Simulation summary

We ran r²SCAN on Ba3(BO3)2 (Pnnm) and found that its calculated band gap is 3.67 eV. When B3 aluminum arsenide (biaxially strained by -0.75% in the (110) plane) is calculated with HSE06, the calculated band gap is 2.01 eV. As measured, unstrained AlAs (F-43m) has a band gap of 2.16 eV. We ran HSE06 on RuO$_{4}$ (ruthenium(VIII) oxide) (C2/c) and found that its calculated band gap is 3.51 eV. When SnSi$_{5}$ (I$\bar{4}$m2) (+3.6% [110] uniaxial strain) is calculated with HSE06, the calculated band gap is 0.72 eV. When LuAlC (P2$_{1}$/m) is calculated with HSE06, the calculated band gap is 0.00 eV. We ran SCAN0 on Y$_{2}$ScInN$_{4}$ (P4mm) (biaxially strained by -2% in the (001) plane) and found that its calculated band gap is 2.45 eV. When IrGa (Pnma) is calculated with HSE06, the calculated band gap is 0.00 eV. When CsBaCr$_{3}$F$_{12}$ (C2/c) is calculated with HSE06, the calculated band gap is 5.00 eV.